{"formula": "MnAl2O4 (galaxite (spinel), Fd-3m, 56 atoms per cell)", "source": "measured", "cell volume V [Å³]": 565.6}
{"formula": "Sr2RuO4 (I4/mmm, 14 atoms per cell)", "source": "measured", "cell volume V [Å³]": 190.8}
{"formula": "TlH2C6Cl3O (C2/c, 104 atoms per cell, 100 K, diffraction)", "source": "measured", "cell volume V [Å³]": 1625}
{"formula": "As (α (metallic, rhombohedral), R-3m, hexagonal axes, 6 atoms per cell, 299 K)", "source": "measured", "cell volume V [Å³]": 129.1}
{"formula": "B4C (rhombohedral boron carbide, R-3m, 45 atoms per cell, hexagonal axes, X-ray diffraction)", "source": "measured", "cell volume V [Å³]": 329.2}
{"formula": "Gd2Ni7 (rhombohedral 3R, Gd2Co7-type, R-3m, hexagonal axes, 54 atoms per cell, powder XRD)", "source": "measured", "cell volume V [Å³]": 774.9}
{"formula": "TiH8N2F6 (P-3m1, 17 atoms per cell, diffraction)", "source": "measured", "cell volume V [Å³]": 142.7}
{"formula": "CdCr2Se4 (cubic spinel, Fd-3m, 56 atoms per cell, 300 K, X-ray diffraction)", "source": "measured", "cell volume V [Å³]": 1239}
{"formula": "La4Sb3 (I-43d, Z = 4, diffraction)", "source": "measured", "cell volume V [Å³]": 898.4}
{"formula": "CsMnCl3 (CsMnCl3 III (cubic perovskite), Pm-3m, Z = 1, high-pressure form)", "source": "measured", "cell volume V [Å³]": 133.5}
{"formula": "VSe (NiAs type, P63/mmc, Z = 2)", "source": "measured", "cell volume V [Å³]": 66.37}
{"formula": "Ca(OH)2 (Cd(OH)2 type, P-3m1, Z = 1, 293 K, neutron diffraction)", "source": "measured", "cell volume V [Å³]": 54.82}
{"formula": "NaMgF3 (Pnma, Z = 4, 4 K, diffraction)", "source": "measured", "cell volume V [Å³]": 223}
{"formula": "Na3Ca2TaO6 (Fddd, 96 atoms per cell, 298 K, diffraction)", "source": "measured", "cell volume V [Å³]": 1230}
{"formula": "AgReO4 (scheelite, I41/a, 24 atoms per cell)", "source": "measured", "cell volume V [Å³]": 341.4}
{"formula": "ZnP2H8C3O6 (P21/c, 80 atoms per cell, 100 K, diffraction)", "source": "measured", "cell volume V [Å³]": 785}